Hg3Sn2Se2Te3 in C2/m, no. 12 was studied in PBEsol, where its lowest ω_opt(Γ) (< 0 if imaginary) equals 31.13 1/cm.

Within r2SCAN, In3SbO7 in Cmcm, no. 63 is found to have a mean In Bader volume of 12.0 Å3, a mean Sb Bader volume of 8.7 Å3 and a mean O Bader volume of 12.7 Å3.

skutterudite NiSb3 was studied in PBEsol+SOC, where its r.m.s. band velocity at the Fermi level equals 0.44 ×10⁶ m/s, its logarithmic moment ωln of the Eliashberg function equals 12 meV, its ħω̄_2 equals 14 meV, its electron-phonon coupling constant λ times mean square phonon energy equals 91 meV², its median phonon energy weighted by α²F(ω)/ω equals 12 meV and its high-energy cut-off of the phonon spectrum equals 29 meV.

K4AcPu3O12 in I4/mmm, no. 139 was studied in r2SCAN, where its formation energy relative to the convex hull equals 45 meV per atom, its atomization energy per atom equals 5.25 eV per atom, its mass per unit volume equals 6.52 g/cc and its ΔEf with SOC equals -2.775 eV per atom.

the Cu(001)/orthorhombic perovskite-structured LaScO3(001) interface was studied in r2SCAN+rVV10 (remark: this method failed a lab check: a work of adhesion's change between two substrates), where its work of interfacial separation per unit area equals 1.29 J m-2, its Wad (capped at 2γ_metal) equals 1.29 J m-2 and its contact angle θ equals 111 deg.

Within HSE06, Y3PtZn3Si2(10-10) in P-62m, no. 189 (17.6 Å thick film) is found to have a DOS near EF (about ±0.2 eV) of 0.303 states/eV per atom.

Experimentally, Ba2NH (R-3m) has a volume of 23.97 Å³/atom (293 K, diffraction). Within r2SCAN, Ba2NH in R3m, no. 160 is found to have a cell volume per atom of 23.6 Å^3/atom.

Ga2B3P5 in Imm2, no. 44 was studied in HSE06, where its theoretical direct gap Eg,dir equals 0.886 eV and its reciprocal of the direction-averaged inverse hole effective mass equals 0.344 m_0.

Within r2SCAN, Tm3GaO6 in Cmc21, no. 36 is found to have an electron effective mass along c of 0.42 m_0, an electron m* (∥ a) of 0.46 m_0 and a b-axis electron effective mass of 0.46 m_0.

Pd3PtB2 in Pm, no. 6 was studied in r2SCAN, where its real dielectric function ε1(633 nm) equals 4.6 and its imaginary permittivity ε″ at 633 nm equals 16.

LaPt2Si in Cmcm, no. 63 was studied in r2SCAN, where its minimum platinum–silicon bond distance d_min equals 2.39 Å and its minimum lanthanum–platinum bond distance d_min equals 3.10 Å.

Within GW (G0W0 from r2SCAN), Cd2Pb3S3Se2 in Imm2 (on the lattice of Cd2Hg3S3Se2) is found to have a theoretical band gap Eg of 0.88 eV.

Within PBEsol, LaBiAl2O6 in Imm2 (+3% uniaxial strain along [100], other dimensions held) (remark: doubtful: this method may have relaxed the cell to another structure than the given one) is found to have a lowest ω_opt(Γ) (< 0 if imaginary) of 16.79 1/cm.

Within HSE06, a lithium dopant on a strontium site in SrZr(PO4)2 in P-1, no. 2 (remark: further charges may be stable) is found to have an acceptor ionization energy (0/-1) of 0.81 eV and a (0/-1) level's depth below the conduction band minimum of 5.28 eV.

Mg3RhAl3Si2 in P-62m, no. 189 was studied in r2SCAN, where its reflectivity at 450 nm equals 50 %, its reflectivity at 550 nm equals 54 %, its reflectivity at 633 nm equals 55 % and its reflectivity at 650 nm equals 54 %.

The 193Ir Mössbauer spectrum of YRhIrIn in F-43m was studied in r2SCAN, where its Ir Mössbauer isomer shift with respect to iridium metal equals -0.42 mm/s and its iridium quadrupole splitting Δ equals 0.00 mm/s.

Within HSE06+SOC, TlLuTe2 in R-3m, no. 166 is found to have an undoped conductivity σ along lattice vector a divided by scattering time τ at 600 K of 0.0034 ×10¹⁸ per Ω m s, an undoped conductivity σ along lattice vector a divided by scattering time τ at 900 K of 0.075 ×10¹⁸ per Ω m s, a conductivity-to-relaxation-time ratio (undoped, c direction, 600 K) of 0.0038 ×10¹⁸ per Ω m s and a conductivity-to-relaxation-time ratio (undoped, c direction, 900 K) of 0.084 ×10¹⁸ per Ω m s.

Within r2SCAN, NiInGa2 in Cmcm is found to have a mean Bader effective charge QB of Ni of -0.60 e, a mean Bader effective charge QB of In of 0.49 e and a mean Bader effective charge QB of Ga of 0.06 e.

A sulfur dopant on a fluorine site in Ba2WO3F4 in Cc, no. 9 (4a site at (0.46, 0.17, 0.19)) was studied in r2SCAN with HSE06 band edges (remark: further charges may be stable), where its no-phonon line energy for hole trapping by the defect in charge state -1 equals 3.20 eV, its relaxation energy E_rel (hole capture, initial charge -1) equals 1.28 eV, its average phonon energy ⟨ħω⟩ for hole trapping at a defect of charge -1 equals 51 meV, its lower bound on the electron–phonon coupling strength (Huang–Rhys S) for hole capture at defect charge -1 equals 25.3, its ΔEb (classical, nonradiative hole capture, q = -1) equals 0.72 eV and its vertical emission energy for radiative hole capture by the -1 state equals 1.92 eV.

Within r2SCAN+rVV10, Fr2KLaI6 in Fm-3m, no. 225 is found to have a formation energy relative to the convex hull of 53 meV per atom, a mass per unit volume of 4.40 g/cc and a ΔEf with SOC of -1.695 eV per atom.

A boron dopant on an oxygen site in B-Ta2O5 in C2/c, no. 15 (8f site at (0.11, 0.45, 0.97)) was studied in r2SCAN with HSE06 band edges (remark: further charges may be stable), where its (+3/0) level relative to the valence band maximum equals 3.98 eV, its (+3/0) level's depth below the conduction band minimum equals 0.71 eV, its (0/-2) level relative to the valence band maximum equals 4.16 eV and its (0/-2) level's depth below the conduction band minimum equals 0.54 eV.

Within r2SCAN, CaMg2S3 in P-3m1, no. 164 is found to have a Fröhlich α (electrons) of 1.67, an Eb (electron polaron) of 81 meV, an effective mass of the electron polaron of 0.71 m_0, a hole polaron coupling constant (Froehlich alpha) of 2.01, a polaron binding energy Ep (holes) of 98 meV and a polaron mass for holes of 1.1 m_0.

Ti4RhCo(110) in P4/mmm, no. 123 (8.5 Å thick film) was studied in LDA, where its workfunction equals 3.81 eV.

TbTaO4 in C2/c, no. 15 (for T = 600 K) was studied in r2SCAN, where its median mean free path (MFP) of heat-conducting phonons equals 8.5 nm, its v_median of heat-carrying phonons equals 2.7 km s⁻¹ and its median lifetime of heat-carrying phonons equals 3.0 ps.